First-principles data

We ran DFT (r2SCAN) on Ca8Mg2Pt [C2/m, #12] and found that its mean atomic volume is 34.1 A^3/atom. When BaMgPtZn2 [Imm2, #44] is calculated with DFT (r2SCAN), the mean atomic volume is 22.5 A^3/atom. We ran r2SCAN+rVV10 on Rb2SnTe2Se [P-1, #2] and found that its mean atomic volume is 40.7 A^3/atom. When Cs7Ca2H11 [C2/m, #12] is calculated with r2SCAN+rVV10, the mean atomic volume is 26.0 A^3/atom. We ran hybrid DFT (HSE06) on ScMo2O6 [P42/mnm, #136] and found that its mean atomic volume is 11.4 A^3/atom. We ran r2SCAN+D3(BJ) on Zr4SSe6Te [P3m1, #156] and found that its mean atomic volume is 25.8 A^3/atom. When Cs2BeCl4 [Pnma] is calculated with r2SCAN0, the mean atomic volume is 31.0 A^3/atom. We ran MACE-MPA-0 (machine-learned potential) on BaCaSn2O6 [P4/mmm, #123] and found that its mean atomic volume is 14.0 A^3/atom. We ran r2SCAN+rVV10 on KNaAg2I4 [I222, #23] and found that its mean atomic volume is 36.2 A^3/atom. When beta-cesium lead tribromide is calculated with PBEsol+D3, the mean atomic volume is 38.5 A^3/atom. In experiments on CsPbBr3 (Pnma), the volume is 39.66 Å³/atom (293 K, diffraction). When C12Cl8N4Se2 [C2/m, #12] is calculated with r2SCAN+D4, the mean atomic volume is 17.4 A^3/atom. We ran DFT (r2SCAN) on NaSrPt6B2 [P6/mmm] and found that its mean atomic volume is 15.4 A^3/atom.